First-principles data

[r²SCAN+rVV10] Sr4GaBi4 (P42/nmc): perceptual lightness L* = 66, CIELAB a* = 0.00, b* value = -2, chroma in the CIE L*a*b* colour space = 2
[r²SCAN+U] Sr3Co2AmO8 (P1, no. 1): μ_0M_s = 0.58 T, spin polarisation P(EF) = 100 %
[GGA-PBEsol] LiAlO2 (P3m1, no. 156): volume per atom = 9 Å³ per atom [expt.: LiAlO2 (P41212): volume 10.43 Å³/atom (345 K, diffraction)]
[MACE-MPA-0 (machine-learned potential)] Ta5Pt (Cmmm): Debye temperature derived from elastic moduli = 243.2 K
[r²SCAN+rVV10] Ba6IrO2 (C2/m, no. 12): theoretical Eg (with SOC) = 0.00 eV
[r²SCAN] YAuO (P4/nmm, no. 129): 4d orbital population per Y atom (occupied states) = 1.4, occupied Y 4d band centre relative to EF = -4.12 eV, 5d orbital population per Au atom (occupied states) = 9.7, occupied Au 5d band centre relative to EF = -3.76 eV, 2p orbital population per O atom (occupied states) = 4.9, occupied O 2p band centre relative to EF = -4.11 eV
[r²SCAN+rVV10] In3BiTe (P21/m) (remark: metallic, and in good metals electrons carry most of the heat): B/G ratio = 1.47, longitudinal wave velocity = 2.49 km s⁻¹, vt = 1.49 km s⁻¹, Debye-averaged speed of sound = 1.65 km s⁻¹, Debye temperature TD = 155 K, κL,min = 0.30 W/(m·K)
[r²SCAN] La8Ru2Ir3 (C2/m, no. 12): formation energy = -0.5 eV/atom
[r²SCAN+rVV10] iridium (100)/cubic carbon (100) interface: shortest interatomic distance across the interface = 1.92 Å
[r²SCAN+U] CsKNp2O7 (P4/mmm): net magnetic moment μ = 0.0 Bohr magnetons per atom
[r²SCAN] Tb2CuGe4O12 (P-1, no. 2): bulk modulus K = 103 GPa
[GGA-PBEsol] Be2ZnCdTe4 (Pc, no. 7): direction-averaged hole mass mh (harmonic mean) = 0.316 m0, G_VRH = 26.82 GPa, Hill Young's modulus EH = 68.68 GPa, Hill-averaged Poisson ratio = 0.280, isotropic aggregate VP = 3.950 km s⁻¹
[DFT-LDA] (01-14)-oriented Pt2Ti5N4 surface (P-3m1, no. 164): surface energy = 1.7 J m-2
[BEEF-vdW] CuAu-ordered CuInS2, +3% biaxial strain in (110), no Poisson relaxation: lowest Γ-point phonon frequency excluding acoustic modes (imaginary reported as negative) = 68.37 cm-1
[r²SCAN+rVV10] Bi24IrSb7Se48 (Cm, no. 8): crystallographic density Dx = 7.02 g cm⁻³, E_compound − E_competing phases = 51 meV/atom, cohesive energy = 3.08 eV/atom
[mTASK] Ti2PtNiGe2 (R3m, no. 160): me* = 2.83 m0
[r²SCAN] AlB2N3 (Cmc21, no. 36): volume per atom = 7 Å³ per atom
[r²SCAN] LiEu2H4 (I4/mmm, no. 139): bare Drude plasma energy = 1.79 eV, lowest plasmon energy = 9.83 eV, opaque-surface solar absorptance α_sol = 72 %, luminous transmittance T_lum for a 10 nm thin film = 56 %, width of the photon-energy range with hyperbolic dispersion = 0.00 eV, avg. Im ε_inter for λ from 800 to 2500 nm = 5.9
[r²SCAN] largely disordered lanthanum in contact with amorphous hafnium silicate, with 4.5 interfacial O atoms per nm² (remark: a learned potential made the glass; this method failed its lab check): effective work function of the metal on the dielectric = 3.524 eV
[r²SCAN+rVV10] Ge2As2Se5 (P-3m1, no. 164): DOS effective mass md* of the conduction band = 0.96 m0, effective density of states in the conduction band at 300 K = 2.4e+19 per cm³, energy difference between the first and second conduction bands = 0.17 eV, effective mass of a hole (m*h) = 0.32 m0, valence band DOS mass = 1.6 m0, 300 K effective density of valence-band states NV = 5.3e+19 per cm³
[HSE] AlTaO4 (P2/c, no. 13): formation energy = -3.0 eV/atom
[r²SCAN+rVV10] Cs2Li2TiS4 (P42/mcm, no. 132): rate of change of the band gap with pressure = -48.1 meV/GPa, theoretical band-gap deformation potential dE_g/d ln V = 1.13 eV, theoretical volume deformation potential of the minimum direct band gap = 0.51 eV, bulk modulus under hydrostatic loading = 23.5 GPa
[r²SCAN] YPt4In6 (I-42m, no. 121) (remark: metallic, and in good metals electrons carry most of the heat): B/G ratio = 2.09, longitudinal wave velocity = 4.12 km s⁻¹, vt = 2.22 km s⁻¹, Debye-averaged speed of sound = 2.48 km s⁻¹, Debye temperature TD = 264 K, κL,min = 0.61 W/(m·K)
[r²SCAN] Sc4C5 (Pbam, no. 55): 3d-projected local density of states at the Fermi level per eV per scandium atom = 0.41, 2p-projected local density of states at the Fermi level per eV per carbon atom = 0.20